Simulation summary

According to SevenNet-0 (machine-learned potential), Zn2MgRb2S4 (space group C2/m) (remark: without LO-TO splitting) has a highest optical phonon frequency at Γ of 276 cm-1.
According to PET-OMAD-S (machine-learned potential), Sn4AlAu3La2 (space group P-4m2) (remark: without LO-TO splitting) has a highest optical phonon frequency at Γ of 248 cm-1.
According to PBEsol, TiCr2CdO6 (space group R3) (remark: without LO-TO splitting) has a highest optical phonon frequency at Γ of 624 cm-1.
In experiments on unstrained SiO2 (P42/mnm), the highest zone-centre phonon is 966.2 cm⁻¹ (Raman). According to Vashishta (force field), SiO2 (space group P6322) (uniaxial [0001] strain of +2.4%, laterally clamped) (remark: without LO-TO splitting) has a highest optical phonon frequency at Γ of 565 cm-1.